Task: estimate the GGA-PBEsol result for monoclinic Fe₂Pt₃Ni [C2/m] (remark: without LO-TO splitting).
Answer: highest phonon wavenumber at q = 0 (without LO–TO splitting) 243 cm-1

Task: estimate the PET-MAD-S 1.6 (machine-learned potential) result for monoclinic ordered MgLaAgSi₁.₅Ge₀.₅ [C2] (remark: without LO-TO splitting).
Answer: highest phonon wavenumber at q = 0 (without LO–TO splitting) 384 cm-1

Task: estimate the r2SCAN meta-GGA result for RbH3P2O6 [P-1] (remark: without LO-TO splitting).
Answer: highest phonon wavenumber at q = 0 (without LO–TO splitting) 2891 cm-1

Q: What does GGA-PBEsol give for orthorhombic TiNbRu₃Al [Amm2] (remark: without LO-TO splitting)?
A: The highest phonon wavenumber at q = 0 (without LO–TO splitting) is 329 cm-1.

Q: What does r2SCAN meta-GGA give for rhombohedral BeHgMg₂Se₄ [R3m] (same cell size and shape as BeHgMg₂S₄) (remark: without LO-TO splitting)?
A: The highest phonon wavenumber at q = 0 (without LO–TO splitting) is 579 cm-1.

Task: estimate the HSE06 hybrid DFT result for Zr2WC2 [R3m] (remark: without LO-TO splitting).
Answer: highest phonon wavenumber at q = 0 (without LO–TO splitting) 633 cm-1

Task: estimate the SOGGA result for CuAl [P6/mmm] (remark: without LO-TO splitting).
Answer: highest phonon wavenumber at q = 0 (without LO–TO splitting) 364 cm-1

Task: estimate the r²SCAN+D3(BJ) result for trigonal ZrPt₂S₂Se₄ [P3m1] (under +4.5% shear between [112̄0] and [11̄00]) (remark: without LO-TO splitting).
Answer: highest phonon wavenumber at q = 0 (without LO–TO splitting) 326 cm-1

Task: estimate the MACE-MPA-0+D3(BJ) (machine-learned potential) result for rhombohedral LiInS₂ [R3̄m] (remark: without LO-TO splitting).
Answer: highest phonon wavenumber at q = 0 (without LO–TO splitting) 306 cm-1
Experimentally, LiInS2 (Pna21) has a highest zone-centre phonon of 400 cm⁻¹ (at room temperature, by infrared reflectivity, on a single crystal).

Q: What does GGA-PBEsol give for rhombohedral Ca₂PdSe [R3̄m] (remark: without LO-TO splitting)?
A: The highest phonon wavenumber at q = 0 (without LO–TO splitting) is 244 cm-1.

Q: What does GGA-PBEsol give for tetragonal B₂CS [I4̄2d] (remark: without LO-TO splitting)?
A: The highest phonon wavenumber at q = 0 (without LO–TO splitting) is 1021 cm-1.

Task: estimate the HSE06 hybrid DFT result for trigonal ordered NaSe₀.₇₅S₀.₂₅ [P3m1] (remark: without LO-TO splitting).
Answer: highest phonon wavenumber at q = 0 (without LO–TO splitting) 368 cm-1